First-principles data

[r²SCAN] La3Pd4Ge2 (space group C2/m): modulus of rigidity (G) = 19.4 GPa, E = 54.1 GPa, Poisson ratio = 0.40, density ρ = 7.95 g/cm³, bulk modulus B = 84.9 GPa, elastic anisotropy (universal index) = 1.0
[PBEsol] ε-Fe2N-type ditungsten carbide: modulus of rigidity (G) = 180 GPa, E = 462 GPa [lab value: Young's modulus 444 GPa (polycrystal, extrapolated to zero porosity from the density dependence)]
[r2SCAN+U] AgCoF5 (silver cobalt fluoride) (space group C2/c, monoclinic): modulus of rigidity (G) = 21 GPa, E = 52 GPa
[r²SCAN] Hg2WMoO8 (mercury tungsten molybdenum oxide) (space group Pc, monoclinic): modulus of rigidity (G) = 30 GPa, E = 71 GPa